| Crystal | Case | Method | Result | lab value |
|---|---|---|---|---|
| wurtzite H4NF | silicon at the nitrogen position (SiN), sublattice concentration 1/6 | DFT-LDA | unit-cell edge length a 4.406 angstrom; c 7.448 angstrom; average distance from the dopant site to its 4 nearest neighbors 1.569 angstrom; atomic volume change ΔΩ/Ω_0 9.010 % | - |
| TiP-type ZrAs | 4 GPa | r2SCAN meta-GGA | unit-cell edge length a 3.788 angstrom; c 12.80 angstrom; mass per unit volume 6.939 g/cm³; nearest-neighbor distance averaged over all atoms 2.680 angstrom; shortest As–X distance (X in the first shell) 2.649 angstrom; distance from arsenic to the furthest atom in its first coordination sphere 2.773 angstrom | ZrAs (P63/mmc) at ambient pressure: a = 3.805 Å (powder X-ray diffraction) |